AlAgNi$_6$ [P4/mmm]
functional: r2SCAN meta-GGA
remark: metallic, and in good metals electrons carry most of the heat
B/G ratio: 2.44
longitudinal acoustic velocity: 5.77 km s⁻¹
transverse sound velocity: 2.97 km s⁻¹
mean sound velocity v$_m$: 3.33 km s⁻¹
Debye temperature T$_D$: 438 K
minimum lattice contribution to the thermal conductivity: 1.3 W/(m·K)

IrCoCuS$_4$ [Imma]
functional: r2SCAN meta-GGA
remark: metallic, and in good metals electrons carry most of the heat
B/G ratio: 2.85
longitudinal acoustic velocity: 5.28 km s⁻¹
transverse sound velocity: 2.58 km s⁻¹
mean sound velocity v$_m$: 2.90 km s⁻¹
Debye temperature T$_D$: 342 K
minimum lattice contribution to the thermal conductivity: 0.91 W/(m·K)

Li4Sr3Si2N6 [C2/m]
functional: r2SCAN meta-GGA
B/G ratio: 1.47
longitudinal acoustic velocity: 6.93 km s⁻¹
transverse sound velocity: 4.14 km s⁻¹
mean sound velocity v$_m$: 4.58 km s⁻¹
Debye temperature T$_D$: 593 K
minimum lattice contribution to the thermal conductivity: 1.6 W/(m·K)

La$_5$GeTe$_4$ [I4/m]
functional: r²SCAN+rVV10
remark: metallic, and in good metals electrons carry most of the heat
B/G ratio: 1.92
longitudinal acoustic velocity: 3.98 km s⁻¹
transverse sound velocity: 2.20 km s⁻¹
mean sound velocity v$_m$: 2.46 km s⁻¹
Debye temperature T$_D$: 227 K
minimum lattice contribution to the thermal conductivity: 0.45 W/(m·K)

CaPt2In7 [I4/mmm]
functional: r2SCAN meta-GGA
remark: metallic, and in good metals electrons carry most of the heat
B/G ratio: 2.17
longitudinal acoustic velocity: 3.63 km s⁻¹
transverse sound velocity: 1.94 km s⁻¹
mean sound velocity v$_m$: 2.16 km s⁻¹
Debye temperature T$_D$: 226 K
minimum lattice contribution to the thermal conductivity: 0.51 W/(m·K)

PtTi$_3$C [Imma]
functional: r2SCAN meta-GGA
remark: metallic, and in good metals electrons carry most of the heat
B/G ratio: 1.92
longitudinal acoustic velocity: 6.32 km s⁻¹
transverse sound velocity: 3.50 km s⁻¹
mean sound velocity v$_m$: 3.90 km s⁻¹
Debye temperature T$_D$: 480 K
minimum lattice contribution to the thermal conductivity: 1.3 W/(m·K)

PdCs$_2$As$_2$ [Cmcm]
functional: r²SCAN+rVV10
B/G ratio: 2.18
longitudinal acoustic velocity: 2.65 km s⁻¹
transverse sound velocity: 1.41 km s⁻¹
mean sound velocity v$_m$: 1.58 km s⁻¹
Debye temperature T$_D$: 146 K
minimum lattice contribution to the thermal conductivity: 0.30 W/(m·K)

Sn$_2$InI$_5$ [I4/mcm]
functional: r²SCAN+rVV10
B/G ratio: 1.70
longitudinal acoustic velocity: 2.28 km s⁻¹
transverse sound velocity: 1.31 km s⁻¹
mean sound velocity v$_m$: 1.46 km s⁻¹
Debye temperature T$_D$: 131 K
minimum lattice contribution to the thermal conductivity: 0.25 W/(m·K)

AlCr$_2$V$_6$ [C2/m]
functional: r2SCAN meta-GGA
remark: metallic, and in good metals electrons carry most of the heat
B/G ratio: 2.01
longitudinal acoustic velocity: 5.92 km s⁻¹
transverse sound velocity: 3.24 km s⁻¹
mean sound velocity v$_m$: 3.61 km s⁻¹
Debye temperature T$_D$: 453 K
minimum lattice contribution to the thermal conductivity: 1.2 W/(m·K)

CuFeZr$_6$ [I4/mmm]
functional: r2SCAN meta-GGA
remark: metallic, and in good metals electrons carry most of the heat
B/G ratio: 2.31
longitudinal acoustic velocity: 4.91 km s⁻¹
transverse sound velocity: 2.57 km s⁻¹
mean sound velocity v$_m$: 2.88 km s⁻¹
Debye temperature T$_D$: 316 K
minimum lattice contribution to the thermal conductivity: 0.76 W/(m·K)

La6Al2SiSe14 [P3]
functional: r²SCAN+rVV10
B/G ratio: 2.01
longitudinal acoustic velocity: 4.08 km s⁻¹
transverse sound velocity: 2.23 km s⁻¹
mean sound velocity v$_m$: 2.49 km s⁻¹
Debye temperature T$_D$: 250 K
minimum lattice contribution to the thermal conductivity: 0.54 W/(m·K)

CsHf2(PO4)3 [R-3c]
functional: r2SCAN meta-GGA
B/G ratio: 2.06
longitudinal acoustic velocity: 6.35 km s⁻¹
transverse sound velocity: 3.45 km s⁻¹
mean sound velocity v$_m$: 3.85 km s⁻¹
Debye temperature T$_D$: 468 K
minimum lattice contribution to the thermal conductivity: 1.2 W/(m·K)

RhSbSe [Pca2$_1$]
functional: r2SCAN meta-GGA
B/G ratio: 1.63
longitudinal acoustic velocity: 5.16 km s⁻¹
transverse sound velocity: 3.00 km s⁻¹
mean sound velocity v$_m$: 3.32 km s⁻¹
Debye temperature T$_D$: 364 K
minimum lattice contribution to the thermal conductivity: 0.84 W/(m·K)

AlInAg$_2$Sc$_4$ [R$\bar{3}$m]
functional: r2SCAN meta-GGA
remark: metallic, and in good metals electrons carry most of the heat
B/G ratio: 2.12
longitudinal acoustic velocity: 5.00 km s⁻¹
transverse sound velocity: 2.69 km s⁻¹
mean sound velocity v$_m$: 3.00 km s⁻¹
Debye temperature T$_D$: 326 K
minimum lattice contribution to the thermal conductivity: 0.77 W/(m·K)

carbon dioxide [P4$_2$/mnm]
functional: r²SCAN+rVV10
B/G ratio: 1.94
longitudinal acoustic velocity: 3.17 km s⁻¹
transverse sound velocity: 1.76 km s⁻¹
mean sound velocity v$_m$: 1.96 km s⁻¹
Debye temperature T$_D$: 245 K
minimum lattice contribution to the thermal conductivity: 0.66 W/(m·K)
lab value: CO2 (Pa-3): longitudinal speed of sound 2.9 km/s (80 K, sound velocity measurement by Yamashita and Kato), transverse speed of sound 1.65 km/s (80 K, sound velocity measurement by Yamashita and Kato), Debye temperature 151.8 K (calorimetric, low-temperature limit)

CaLa2Mg5 [I4/mmm]
functional: r2SCAN meta-GGA
remark: metallic, and in good metals electrons carry most of the heat
B/G ratio: 2.31
longitudinal acoustic velocity: 4.00 km s⁻¹
transverse sound velocity: 2.10 km s⁻¹
mean sound velocity v$_m$: 2.35 km s⁻¹
Debye temperature T$_D$: 228 K
minimum lattice contribution to the thermal conductivity: 0.48 W/(m·K)

MgTiPd2Cu2Al2 [P-4m2]
functional: r2SCAN meta-GGA
remark: metallic, and in good metals electrons carry most of the heat
B/G ratio: 2.52
longitudinal acoustic velocity: 5.51 km s⁻¹
transverse sound velocity: 2.81 km s⁻¹
mean sound velocity v$_m$: 3.15 km s⁻¹
Debye temperature T$_D$: 385 K
minimum lattice contribution to the thermal conductivity: 1.0 W/(m·K)

Th2Ni17-type Zn$_{17}$Y$_2$
functional: r2SCAN meta-GGA
remark: metallic, and in good metals electrons carry most of the heat
B/G ratio: 1.53
longitudinal acoustic velocity: 4.94 km s⁻¹
transverse sound velocity: 2.92 km s⁻¹
mean sound velocity v$_m$: 3.23 km s⁻¹
Debye temperature T$_D$: 386 K
minimum lattice contribution to the thermal conductivity: 0.97 W/(m·K)

Ag$_2$SrSiSe$_4$ [I222]
functional: r²SCAN+rVV10
B/G ratio: 2.72
longitudinal acoustic velocity: 3.56 km s⁻¹
transverse sound velocity: 1.77 km s⁻¹
mean sound velocity v$_m$: 1.98 km s⁻¹
Debye temperature T$_D$: 203 K
minimum lattice contribution to the thermal conductivity: 0.47 W/(m·K)

In$_2$PtRhMg$_4$ [P$\bar{6}$m2]
functional: r2SCAN meta-GGA
remark: metallic, and in good metals electrons carry most of the heat
B/G ratio: 3.03
longitudinal acoustic velocity: 4.31 km s⁻¹
transverse sound velocity: 2.06 km s⁻¹
mean sound velocity v$_m$: 2.32 km s⁻¹
Debye temperature T$_D$: 257 K
minimum lattice contribution to the thermal conductivity: 0.65 W/(m·K)

Sn$_3$GaIr [C2/m]
functional: r2SCAN meta-GGA
remark: metallic, and in good metals electrons carry most of the heat
B/G ratio: 2.22
longitudinal acoustic velocity: 3.89 km s⁻¹
transverse sound velocity: 2.06 km s⁻¹
mean sound velocity v$_m$: 2.31 km s⁻¹
Debye temperature T$_D$: 244 K
minimum lattice contribution to the thermal conductivity: 0.56 W/(m·K)

CuF3 [R-3c]
functional: r2SCAN meta-GGA
B/G ratio: 1.06
longitudinal acoustic velocity: 4.99 km s⁻¹
transverse sound velocity: 3.23 km s⁻¹
mean sound velocity v$_m$: 3.54 km s⁻¹
Debye temperature T$_D$: 473 K
minimum lattice contribution to the thermal conductivity: 1.3 W/(m·K)

Hg$_4$BiS$_2$Cl$_5$ [P2$_1$]
functional: r²SCAN+rVV10
B/G ratio: 2.70
longitudinal acoustic velocity: 2.42 km s⁻¹
transverse sound velocity: 1.21 km s⁻¹
mean sound velocity v$_m$: 1.35 km s⁻¹
Debye temperature T$_D$: 133 K
minimum lattice contribution to the thermal conductivity: 0.29 W/(m·K)

Ga$_3$Sc$_2$ [Fdd2]
functional: r2SCAN meta-GGA
remark: metallic, and in good metals electrons carry most of the heat
B/G ratio: 1.66
longitudinal acoustic velocity: 5.43 km s⁻¹
transverse sound velocity: 3.13 km s⁻¹
mean sound velocity v$_m$: 3.48 km s⁻¹
Debye temperature T$_D$: 393 K
minimum lattice contribution to the thermal conductivity: 0.94 W/(m·K)